MnCo2Ge (Fm-3m); PET-OMat-S (machine-learned potential); formation energy per atom: -0.3 eV atom⁻¹ [expt.: formation enthalpy -126.4 kJ/mol (powder, 298 K, high-temperature direct synthesis calorimetry)]
ScMgMo (P4/nmm, #129); r²SCAN; Sc-site V_zz: 0.83 ×10²¹ V/m²; EFG asymmetry parameter η at the Sc site: 0.00; magnitude of e²qQ/h at the Sc site: 4.44 MHz; highest zero-field quadrupole resonance frequency of the Sc nuclei: 0.951 MHz; Mg-site V_zz: -0.01 ×10²¹ V/m²; Mo-site V_zz: 5.61 ×10²¹ V/m²
Rb2YScTe4 (P2/m), Rb vacancy, site 1a at 0 0 0; r2SCAN+rVV10 with HSE06 band edges (remark: further charges may be stable); unpaired electron count at charge 0: 1; unpaired electron count at charge -1: 0.00
hexagonal vanadium diboride(0001), outermost layer V, subsurface 2 B; r²SCAN; work function Φ: 4.6 eV [expt.: VB2 (P6/mmm): work function 4.03 eV (298 K)]
BaPd5Bi2 (Immm, #71); r²SCAN; Ba 5d PDOS at E_F (states/eV/Ba atom): 0.44; Pd 4d PDOS at E_F (states/eV/Pd atom): 0.32; Bi 6s PDOS at E_F (states/eV/Bi atom): 0.055; Bi 6p PDOS at E_F (states/eV/Bi atom): 0.60
Co2FeSi (Fm-3m); r²SCAN; maximum local magnetic moment: 3.10 Bohr magnetons; net magnetization: 1.588 T; Fermi-level spin polarization magnitude: 70 % [expt.: ordered moment 2.6 μB (L2_1 full Heusler, for Fe, 300 K, XMCD at L2), saturation magnetisation 1.546 T (bulk)]
PuBrCl (P3m1, #156); r2SCAN+rVV10; net magnetization: 0.82 T; electron spin polarisation at ε_F: 100 %
Ti2Ta4C3Sb3 (C2/c, #15); r²SCAN; formation energy per atom: -0.5 eV atom⁻¹
rhombohedral chromium sesquisulfide; r²SCAN; T_Curie: 95 K; magnetic transition temperature from mean-field theory (MFT): 173 K; Curie–Weiss temperature: -137 K; magnon energy bandwidth: 33 meV [expt.: Curie temperature 120 K (rhombohedral), Curie-Weiss temperature -610 K (rhombohedral, fitted over 245-940 K)]
lutetium pyrosilicate (Fd-3m, #227), same cell size and shape as Sc2Si2O7; HSE; calculated E_gap: 7.1 eV [expt.: unstrained Lu2Si2O7 (C2/m): optical gap 7.15 eV (10 K, exciton peak in synchrotron VUV luminescence excitation)]
pyridine iodine monochloride (P-1, #2); r2SCAN+rVV10; E_above_hull: 252 meV/atom; atomization energy per atom: 4.54 eV atom⁻¹; density ρ: 2.28 g/cm^3; ΔH_f (incl. SOC): -0.096 eV atom⁻¹
Ba2Co12Si7 (P-6); r²SCAN; Ba 5d PDOS at E_F (states/eV/Ba atom): 0.49; Co 3d PDOS at E_F (states/eV/Co atom): 0.78; Si 3p PDOS at E_F (states/eV/Si atom): 0.30
MoN (P63/mmc); r²SCAN; interband ε_2 at 3 eV: 12; interband ε_2 at 5 eV: 9.4
Cs3ZnH5 (I4/mcm, #140), substitutional magnesium impurity at the zinc site (Mg_Zn); HSE; transition level (+2/0) above E_v: 0.75 eV; transition level (+2/0) below E_c: 2.95 eV
CaScNi2Ge2 (P-3m1, #164); r²SCAN; abs. cross section per particle volume (small sphere in water, 400–700 nm): 17 μm²/μm³; abs. cross section per particle volume (small sphere in water, 700–1350 nm): 8.9 μm²/μm³
TaV2C(0 1 0) (Cmcm, #63), outermost layer C, subsurface 2 V; r²SCAN; specific surface energy: 2.8 J/m2
PdCr2Se4 (Fd-3m, #227); r2SCAN + SOC; Pd orbital magnetic moment (spin quantization axis along a): 0.044 Bohr magnetons; Cr orbital magnetic moment (spin quantization axis along a): -0.006 Bohr magnetons; Se orbital magnetic moment (spin quantization axis along a): 0.003 Bohr magnetons
LaIn2Sb (P4/mmm); r2SCAN+rVV10; interband ε_2 at 3 eV: 12; interband ε_2 at 5 eV: 6.2
ZrNbW2Ge2 (P4mm, #99); HSEsol (remark: without LO-TO splitting); highest optical phonon frequency at Γ: 272 cm^-1
Zr2Rh3Si4 (Cmce, #64); r²SCAN; Zr-site V_zz: -8.00 ×10²¹ V/m²; EFG asymmetry parameter η at the Zr site: 0.42; magnitude of e²qQ/h at the Zr site: 34.0 MHz; highest zero-field quadrupole resonance frequency of the Zr nuclei: 9.89 MHz
Cu2SiTe3(0 2 1) (Cc, #9), outermost layer a half-occupied layer of Te, subsurface Cu, Te and Si, from the bulk band edges; HSE; surface ionization potential: 4.6 eV
Pd8Pt2In (C2/m, #12); r²SCAN; nearest-neighbour spacing d(Pd–Pd): 2.76 Å; nearest-neighbour bond length d(Pd–Pt): 2.76 Å; nearest-neighbour bond length d(Pd–In): 2.78 Å
SrCuMg30O32 (P4/mmm, #123); r²SCAN; nearest-neighbour bond length d(Cu–O): 1.90 Å; nearest-neighbour bond length d(Mg–O): 1.96 Å; nearest-neighbour bond length d(Sr–O): 2.30 Å
NaMgGa(SO4)3 (R3c, #161); r2SCAN + SOC; E_g (r2SCAN+SOC): 4.59 eV
TbHoO2Br2 (P4mm, #99); r2SCAN+rVV10; energy spacing of the two uppermost valence bands: 0.04 eV
Ta3Si2 (P4/mbm, #127); r²SCAN; density ρ: 12.76 g/cm^3; formation energy with respect to competing phases: 44 meV/atom; atomization energy per atom: 7.21 eV atom⁻¹; density of states at the Fermi level: 0.57 per eV per atom
AuAlTe (C2/m), holes; HSE06 + SOC; maximum power factor per unit relaxation time (PF/τ) at 300 K: 3.5 ×10¹⁰ W/(m K² s); maximum power factor per unit relaxation time (PF/τ) at 600 K: 12 ×10¹⁰ W/(m K² s); maximum power factor per unit relaxation time (PF/τ) at 900 K: 22 ×10¹⁰ W/(m K² s)
Y2Ag2ZrSnS8 (C2/m, #12); SCAN0; calculated lowest direct band-gap energy E_dir: 1.728 eV
CeGdCl3 (C2/m, #12); r2SCAN+U shifted to the HSE06 gap; calculated energy difference ΔE (absorption onset minus band gap): 0.07 eV; energy at which direct absorption first reaches 10 per micrometre: 1.28 eV; direct optical absorption coefficient α at λ = 589 nm: 23 per μm; ideal solar cell efficiency for a 0.5 μm thick absorber with direct absorption only: 29.8 %
SrMnGe (P4/nmm, #129); PBEsol+DMFT; largest long-lived d-shell local moment in the paramagnetic state: 2.574 Bohr magnetons; maximum short-time (τ = 0) d-shell moment: 3.009 Bohr magnetons
Cs2PuO5 (P4/mmm, #123); r2SCAN+rVV10; E_above_hull: 96 meV/atom; atomization energy per atom: 4.56 eV atom⁻¹; density ρ: 5.26 g/cm^3; ΔH_f (incl. SOC): -2.204 eV atom⁻¹
lithium aluminum selenide (Pna21, #33), temp. 300 K; r²SCAN; force from third-order IFCs as % of that from second-order IFCs at classical thermal displacements: 20; percentage of the inverse lifetime of heat-carrying phonons due to four-phonon collisions: 12; percentage of lattice thermal conductivity from wave-like tunnelling: 1